Computed values

| Crystal | Space group | Case | measured | Method | Atomic volume [A^3/atom] |
|---|---|---|---|---|---|
| monoclinic Mn2CrSbS6 | C2/c | - | - | r²SCAN+rVV10 | 20.3 |
| gallium antimonide (GaSb) | - | biaxially strained by -1.5% in the (110) plane | - | DFT (r2SCAN) | 28.2 |
| trigonal LiMgCo3Sn3 | P-3m1 | - | - | DFT (r2SCAN) | 17.5 |
| orthorhombic Mg4Sn3 | Immm | 1.5 GPa | - | PET-OMat-S (machine-learned potential) | 23.0 |
| tetragonal La2Pd2Pt4P | I4/mmm | - | - | DFT (r2SCAN) | 18.9 |
| MgZrAu | P-62m | - | - | DFT (r2SCAN) | 19.8 |
| U2CuSb4 | P-4m2 | - | - | DFT (r2SCAN) | 25.7 |
| NpOCl3 | P42/mnm | - | - | r²SCAN+rVV10 | 25.5 |
| Cd2HgZnSeTe3 | Pmm2 | - | - | DFT (r2SCAN) | 31.8 |
| monoclinic RhPt5B3 | C2/m | - | - | DFT (r2SCAN) | 13.1 |
| tetragonal Tl5LaBr8 | I-4 | - | - | r²SCAN+rVV10 | 32.2 |
| Cs2HfAt6 | Fm-3m | - | - | r²SCAN+rVV10 | 46.4 |
| monoclinic LaAsP4 | P2_1/m | - | - | r²SCAN+D4 | 22.7 |
| tetragonal La2MgZn4Ge3 | P-4m2 | - | - | DFT (r2SCAN) | 20.0 |
| kullerudite (nickel diselenide) | - | - | NiSe2 (Pa-3): volume = 17.65 Å³/atom (diffraction) | DFT (r2SCAN) | 18.7 |
| rhombohedral Y4ThN5 | R-3m | - | - | DFT (r2SCAN) | 15.2 |